Calculated properties

Compound & Space group & System & Method & Remark & Result & measured \\
\hline
TiCrNiAl & F-43m & - & MACE-MPA-0 (machine-learned potential) & - & lowest zone-centre optic mode frequency (negative when imaginary) 192.2 cm^-1 & - \\
Hf3Zr3Al2C2 & Cm & - & HSE06 & doubtful: it includes the strain energy of another functional's geometry & formation energy per atom -0.71 eV atom⁻¹ & - \\
CoAg₃Cu₂ & P3m1, No. 156 & - & PBEsol & - & shear sound speed (polycrystalline) 2.145 km s⁻¹; Debye characteristic temperature from elastic data 298.1 K & - \\
Ti₃SnO₈ & Immm, No. 71 & - & r2SCAN & - & calculated band gap 2.21 eV & - \\
Hf₈Co₂Pt & C2/m, No. 12 & - & r2SCAN & - & interband contribution to ε_2 at 0.5 eV 56; interband contribution to ε_2 at 0.75 eV 47; interband contribution to ε_2 at 1 eV 39; interband contribution to ε_2 at 1.25 eV 34; interband contribution to ε_2 at 1.5 eV 32; interband contribution to ε_2 at 2 eV 22 & - \\
chalcopyrite copper indium disulfide & - & - & r2SCAN & - & theoretical density 4.746 g/cm3; nearest-neighbor distance averaged over all atoms 2.356 Å; cell parameter a 5.521 Å; cell parameter along the c axis 11.13 Å; average S-site bond length (4 nearest neighbors) 2.401 Å & density 4.75 g/cm³ (chalcopyrite), a = 5.51, c = 11.06 Å (experimental value quoted from Hahn et al.) \\
CsHS₂O₇ & P-1, No. 2 & - & r2SCAN & - & valence-band separation E_v1 − E_v2 0.01 eV & - \\
La₃Pd₇Cu₂ & R-3m, No. 166 & - & r2SCAN & - & EFG V_zz (Cu) -4.99 ×10²¹ V/m²; asymmetry parameter of the electric field gradient at Cu 0.00; Cu quadrupolar coupling constant C_Q (absolute value) 26.5 MHz; position of the highest-frequency peak in the copper NQR spectrum 13.3 MHz & - \\
BaSrAgSn & F-43m, No. 216 & - & r2SCAN & - & interband contribution to ε_2 at 3 eV 7.5; interband contribution to ε_2 at 5 eV 5.6 & - \\
TlK₄CuO₂S & P4/mmm, No. 123 & - & LDA & - & lowest zone-centre optic mode frequency (negative when imaginary) -45.25 cm^-1 & - \\
CaAl2O(BO3)2 & R-3c & holes & HSE06 + SOC & The holes are so heavy that they may hop rather than move in bands, which the calculation assumes & Seebeck coefficient α for a doping density of 1e+18/cm³ at 300 K 788 μV K⁻¹; Seebeck coefficient α for a doping density of 1e+19/cm³ at 300 K 590 μV K⁻¹; Seebeck coefficient α for a doping density of 1e+20/cm³ at 300 K 392 μV K⁻¹; Seebeck coefficient α for a doping density of 1e+21/cm³ at 300 K 200 μV K⁻¹ & - \\
wolframite-type gallium orthotantalate & P2/c, No. 13 & - & WC & doubtful: it includes the strain energy of another functional's geometry & formation energy per atom -2.48 eV atom⁻¹ & - \\
Ba₂SrAg & P2₁2₁2₁, No. 19 & - & r2SCAN & - & energy above hull (E_hull) 14 meV/atom; cohesive energy 2.32 eV atom⁻¹; theoretical density 4.05 g/cm3 & - \\
Ce2Fe17H3 & R-3m & - & r2SCAN & - & electron occupation of the 1s subshell per hydrogen atom 1.2; barycentre of the filled part of the H 1s band referenced to the Fermi energy -6.64 eV & - \\
Nb₂NiIr & P4/mmm, No. 123 & - & r2SCAN & - & mean atoms-in-molecules (AIM) charge on Nb 1.00 e; mean atoms-in-molecules (AIM) charge on Ni -0.51 e; mean atoms-in-molecules (AIM) charge on Ir -1.49 e & - \\
RbBeP & P6₃/mmc, No. 194 & - & PET-OMAD-S (machine-learned potential) & - & K_0 42 GPa & - \\
non-crystalline In₀.₁Ge₀.₃₄Te₀.₅₆ & - & - & r2SCAN with HSE06's shift & a learned potential made the glass; this method failed a lab check: Tauc gap, between like materials & calculated E_Tauc 0.480 eV & - \\
KLi₂BO₃ & Pnma, No. 62 & - & r2SCAN shifted to the HSE06 gap & - & RI (long-wavelength limit) 1.55; ε_inf 2.41; RI at 589 nm 1.56; Δn (long-wavelength limit) 0.033; Δn at 589 nm 0.034; Abbe coefficient 65 & - \\
Cmcm Sr2Ta2O7(010) on P42/mnm MnF2(100) & - & - & r2SCAN+rVV10 with HSE06 band edges & - & ΔE_v (Sr₂Ta₂O₇ relative to MnF₂) -1.82 eV; ΔE_c (Sr₂Ta₂O₇ relative to MnF₂) -2.28 eV & - \\
RbKAu₂S₂ & Amm2, No. 38 & - & r2SCAN + SOC & - & magnitude of the valence-band spin splitting 0.00 meV; conduction-band spin splitting Δ_c 8 meV; spin-splitting strength α in the conduction band 0.19 eV Å & - \\
cubic antiperovskite Ca₃AuN & - & temperature: 300 & PET-MAD, anharmonic (SCPH), at 300 K, on a structure that the potential relaxed and DFT didn't & - & mean atomic volume at 300 K by SCPH with a machine-learned force field (MLFF) 22.51 Å³/atom & volume 22.42 Å³/atom (diffraction) \\
Y₆Ga₂O & P2₁/c, No. 14 & - & r2SCAN & - & elastic stiffness C46 -0.6 GPa & - \\
gallium orthoniobate (GaNbO₄) & I-4, No. 82 & +2% strain along [110], no Poisson relaxation & HSE06 & - & calculated minimum direct band gap 6.510 eV & - \\
Sr₂Fe₂OS₂F₂ & I4/mmm, No. 139 & - & r2SCAN & - & mean atomic volume 16.2 Å³/atom & volume 16.32 Å³/atom (293 K, diffraction) \\
VCo3Al2 & P4/mmm & +2.4% uniaxial strain along [001] & r2SCAN & doubtful: the cells may be in different spin or electronic states, so their differences needn't come from the stated change & lowest zone-centre optic mode frequency (negative when imaginary) 156.7 cm^-1 & - \\
gallium sesquitelluride (Ga₂Te₃) & Cc, No. 9 & - & r2SCAN+rVV10 and r2SCAN & - & Fröhlich coupling constant α for electrons 0.350; electron-polaron binding energy E_b 6.7 meV; effective mass of the electron polaron 0.26 m₀; α_h 0.407; hole polaron binding energy 8.1 meV & - \\
Y2SiCl2 & P-3m1 & - & r2SCAN+rVV10 & - & EFG V_zz (Y) 2.11 ×10²¹ V/m²; asymmetry parameter of the electric field gradient at Y 0.00; EFG V_zz (Si) -0.56 ×10²¹ V/m²; asymmetry parameter of the electric field gradient at Si 0.00; EFG V_zz (Cl) -2.05 ×10²¹ V/m²; asymmetry parameter of the electric field gradient at Cl 0.00 & - \\
Bi2NiCrO6 & P21/c & - & r2SCAN+U & - & Drude plasma frequency 1.36 eV; root-mean-square Fermi velocity 2.00 ×10⁵ m/s; product of resistivity and mean free path 55.2 ×10⁻¹⁶ Ω m²; minimum unscreened plasma frequency 1.23 eV; maximum plasma frequency 1.51 eV; best-axis ρλ 44.2 ×10⁻¹⁶ Ω m² & - \\
Ca₂Ga₃Al₅ & P-4m2, No. 115 & - & r2SCAN & - & Ca 3d partial density of states at the Fermi level per eV per Ca atom 0.19; Ga 4s partial density of states at the Fermi level per eV per Ga atom 0.070; Ga 4p partial density of states at the Fermi level per eV per Ga atom 0.19; Al 3p partial density of states at the Fermi level per eV per Al atom 0.18 & - \\
Sr₃Ga₂N₄ & C2/c, No. 15 & p-type conduction & r2SCAN + SOC & - & Seebeck coefficient α for a doping density of 1e+18/cm³ at 600 K 647 μV K⁻¹; Seebeck coefficient α for a doping density of 1e+19/cm³ at 600 K 449 μV K⁻¹; Seebeck coefficient α for a doping density of 1e+20/cm³ at 600 K 258 μV K⁻¹; Seebeck coefficient α for a doping density of 1e+21/cm³ at 600 K 107 μV K⁻¹ & - \\
VSe2O6 & P4cc & - & r2SCAN+U shifted to the HSE06 gap & - & RI (long-wavelength limit) 1.96; ε_inf 3.84; RI at 589 nm 2.01; Δn (long-wavelength limit) 0.028; Δn at 589 nm 0.027; Abbe coefficient 30 & - \\
Sc₂In₃ & Fdd2, No. 43 & - & r2SCAN & - & absorption cross section per particle volume (C_abs/V) for a small sphere immersed in water, 400 to 700 nm 16 μm²/μm³; absorption cross section per particle volume (C_abs/V) for a small sphere immersed in water, 700 to 1350 nm 5.3 μm²/μm³ & - \\